Simulation summary

- wurtzite cadmium oxide: SOGGA cell volume per atom 16 Å^3/atom; vs experiment: CdO (Fm-3m): volume 12.95 Å³/atom (diffraction)
- MgNaBO₃ in P1̄: SevenNet-0 (machine-learned potential) cell volume per atom 11 Å^3/atom; vs experiment: MgNaBO3 (C2/c): volume 10.02 Å³/atom (295 K, diffraction)
- zinc-blende mercury selenide in F4̄3m: rev-vdW-DF2 cell volume per atom 30 Å^3/atom; vs experiment: volume 28.15 Å³/atom (diffraction)
- Mn₂SrBaF₁₂ in R3̄m: r²SCAN cell volume per atom 13 Å^3/atom
- VNi₂AgS₄ in P4̄2m: r²SCAN cell volume per atom 21 Å^3/atom
- c-titanium disulfide: AM05 cell volume per atom 19 Å^3/atom; vs experiment: TiS2 (C2/m): volume 39.12 Å³/atom (diffraction)
- Ga3NAs2 in P3m1, at 6 GPa: r²SCAN cell volume per atom 18 Å^3/atom
- In₂SbP in P4̄m2: PBEsol cell volume per atom 30 Å^3/atom